DFT results

DFT-r2SCAN predicts that In2 Ti3 V1 [P-3m1] has a titanium 3d density of states at the Fermi energy per eV per titanium atom of 0.96, a vanadium 3d density of states at the Fermi energy per eV per vanadium atom of 0.86, an indium 5s density of states at the Fermi energy per eV per indium atom of 0.007 and an indium 5p density of states at the Fermi energy per eV per indium atom of 0.065.

DFT-HSE06 predicts that AmAt$_2$·2H$_2$O [C2/c] has a calculated smallest valence-to-conduction band separation at the same k-point of 1.81 eV.

r²SCAN with HSE06 band edges gives Cd vacancy in CdZn4Se4S [Imm2] (in the growth that favours it most) (remark: further charges may be stable) a defect formation energy at the valence band maximum (q = +2) of 1.58 eV, a defect formation energy at the valence band maximum (q = 0) of 2.29 eV, a defect formation energy at the valence band maximum (q = -1) of 2.59 eV and a defect formation energy at the valence band maximum (q = -2) of 3.61 eV.

HSE06 + SOC predicts that holes in La4 N2 S1 Te2 [C2/m] has a thermopower S with 1e+18 carriers/cm³ at 600 K of 574 uV/K, a thermopower S with 1e+19 carriers/cm³ at 600 K of 378 uV/K, a thermopower S with 1e+20 carriers/cm³ at 600 K of 200 uV/K and a thermopower S with 1e+21 carriers/cm³ at 600 K of 76 uV/K.

r²SCAN+U predicts that Cu1 F4 K2 [I4/mmm] has a maximum integrated spin magnetization within an atomic sphere of 0.80 μ_B.

DFT-r2SCAN gives Co6 V1 W1 [P-6m2] an E$_f$ of 0.03 eV/atom.

r²SCAN with HSE06 band edges predicts that interstitial Cu in MgCuAs [P4/nmm] (in the growth that favours it most) has an E$_{form}$ (E$_F$ at midgap) of 1.58 eV.

r²SCAN + SOC gives Cs1 Hf1 O3 Rb1 [Cmcm] an energy separation of the spin-split valence bands of 0.00 meV, a spin-splitting coefficient α$_{VB}$ of 0.00 eV Å, a conduction band spin-splitting energy of 0.00 meV and a SOC-induced spin-splitting parameter α (conduction band) of 0.00 eV Å.

r²SCAN+U predicts that SrCoO2F [P21/m] has a largest atomic magnetic moment of 2.69 μ_B and a saturation magnetisation μ_0M_s of 0.00 T.

r²SCAN + SOC predicts that electron carriers in Ca1 Te4 Y2 [P2/m] (remark: The undoped crystal's own electrons and holes change the coefficient by 10 μV/K or more up to 10¹⁹ per cm³ at 900 K, and the second set's often at heavier doping and lower temperature too. Those values hang on the gap, and on giving electrons and holes the same relaxation time. r2SCAN usually makes a gap too narrow. HSE06 gives these bands a gap of 0.90 eV) has a peak relaxation-time-normalized power factor at 300 K with S at least 100 μV K⁻¹ in absolute value of 6.5 ×10¹⁰ W/(m K² s).

DFT-r2SCAN predicts that Au1 Ni3 Y4 [Pmm2] has an elastic constant C$_{11}$ of 102 GPa, an elastic constant C$_{12}$ of 75.0 GPa, an elastic constant C$_{13}$ of 59.8 GPa, an elastic constant C$_{22}$ of 114 GPa, an elastic constant C$_{23}$ of 77.9 GPa and an elastic constant C$_{33}$ of 112 GPa.

DFT-r2SCAN gives ordered ZnSe$_{0.5}$S$_{0.5}$ [R3m] (remark: signs depend on the cell's orientation) a lattice contribution to the linear electro-optic coefficient r$_{33}$ of -0.34 pm/V, a lattice contribution to the linear electro-optic coefficient r$_{22}$ of 0.30 pm/V, a lattice contribution to the linear electro-optic coefficient r$_{51}$ of 0.21 pm/V and a lattice contribution to the linear electro-optic coefficient r$_{13}$ of 0.21 pm/V.

DFT-r2SCAN predicts that Cs3 Mo1 O8 Re1 [R3m] has a conduction-band effective mass of 26.00 m0.

DFT-r2SCAN gives Ag1 F6 Mg2 Rb1 [P4/mmm] an electric field gradient V$_{zz}$ at Mg of -0.079 ×10²¹ V/m², a η$_Q$(Mg) of 0.00, an absolute value of the nuclear quadrupole coupling constant of magnesium of 0.382 MHz and a frequency of the uppermost Mg NQR line of 0.115 MHz.

DFT-r2SCAN gives Ta3IrN [Cmcm] a density of states at the Fermi energy of 0.62 per eV per atom.

PBEsol+DMFT gives Mn1 Sb2 Sc3 Zr3 [P-62m] (1 GPa) a calculated band gap of 0.00 eV.

r²SCAN and HSE06 gives Ba2 Cu2 S5 U1 [C2/m] an ε$_{inf}$ of 6.05, a real part of the refractive index of 2.46, a birefringence δ of 0.220, a normal-incidence reflectivity from ε$_∞$ of 0.178 and an electronic polarizability volume of 35.1 Å³ per formula unit.

DFT-r2SCAN gives Cu1 Ga1 Ru1 Zn1 [F-43m] a ruthenium 4d density of states at the Fermi energy per eV per ruthenium atom of 0.79, a copper 3d density of states at the Fermi energy per eV per copper atom of 0.13, a zinc 3d density of states at the Fermi energy per eV per zinc atom of 0.015, a gallium 4s density of states at the Fermi energy per eV per gallium atom of 0.037 and a gallium 4p density of states at the Fermi energy per eV per gallium atom of 0.32.

DFT-r2SCAN predicts that a film of crystalline Hf$_3$Mo on amorphous Al$_2$O$_3$ (remark: a learned potential made the glass; this method failed its lab check) has a WF_eff of 3.791 eV.

DFT-r2SCAN predicts that a substitutionally disordered alloy of V$_x$Ni$_{1-x}$B (x = 0.5) [Cmcm] has a ΔE$_{mix}$ of 101.6 meV atom⁻¹, an alloy interaction parameter of 0.813 eV per shared site, a D$_{calc}$ of 6.37 g/cm^3 and a unit-cell volume increase over the Vegard value of 1.5 %.

DFT-r2SCAN predicts that HfSnMoO6 [P42nm] has an E$_f$ of -2.50 eV/atom.

r²SCAN+rVV10 predicts that (SnO$_2$)$_{0.86}$(In$_2$O$_3$)$_{0.075}$(SiO$_2$)$_{0.065}$ glass (remark: a learned potential made the glass; this method failed its lab check; its conductivities tend to be low) has an Allen–Feldman thermal conductivity κ$_{AF}$ at T = 600 K of 0.870 W m-1 K-1.

DFT-r2SCAN predicts that O4 Sn1 Ti1 [I-4m2] (remark: signs depend on the cell's orientation) has a clamped-ion electro-optic coefficient r$_{51}$ of 1.58 pm/V and a clamped-ion electro-optic coefficient r$_{13}$ of 1.50 pm/V.

DFT-HSE06 predicts that a substitutionally disordered alloy of Sr$_x$Ca$_{1-x}$Ta$_2$O$_6$ (x = 0.917) [Pnma] has an E$_c$(k ≈ (0, 0.25, 0)) − E$_{VBM}$ of 5.16 eV.

HSEsol gives Ba$_6$Ge$_{25}$ clathrate an a of 14.468 Å. Measurements on it find a = 14.563 Å (298 K, XRD).

r²SCAN with HSE06 band edges gives the $\mathrm{F_{O}}$ defect in Al1 Ca1 O5 Ta1 [C2/c] (Wyckoff 4e, fractional coordinates (0, 0.07, 0.25), defect formation energy minimized over allowed chemical potentials) (remark: further charges may be stable) an E$_{form}$ (E$_F$ at midgap) of -0.79 eV.

DFT-r2SCAN predicts that Bi3 Na1 O10 V2 [P1] has an energy above the convex hull of 0.0 meV atom⁻¹, an E$_{coh}$ per atom of 4.86 eV/atom, a D$_{calc}$ of 6.30 g/cm^3 and a SOC-corrected formation energy of -1.917 eV/atom.

optB86b-vdW gives Co1 La2 Mg1 O6 [R-3] (+1.6% uniaxial deformation along [0001]) a density of electronic states g(E) within roughly 0.2 eV on either side of the Fermi level of 0.567 states/eV per atom, a spin polarization around the Fermi energy of -99.80 % and a largest on-site spin moment of 0.735 μ_B.

DFT-r2SCAN gives La3 O7 Tc1 [Cmcm] a calculated band gap of 0.34 eV.

r²SCAN+rVV10 predicts that the TaB$_2$ (0001)/CuScO$_2$ (11-22) interface has a shortest distance across the interface of 1.91 Å and a dipole potential step across the interface of 1.73 eV.

r²SCANh predicts that MgV2O5 [Cmcm] has a calculated smallest valence-to-conduction band separation at the same k-point of 3.10 eV, a D$_{calc}$ of 3.42 g/cm^3 and an energy relative to the most stable decomposition products of 6 meV atom⁻¹.

a hybrid's calculation of manganese's light (HSE06 ΔSCF on r²SCAN+U's structure, scaled to measurement) gives F5 Mg1 Sb1 [P2$_1$/c] an E$_{em}$(Mn²⁺) of 2.14 eV.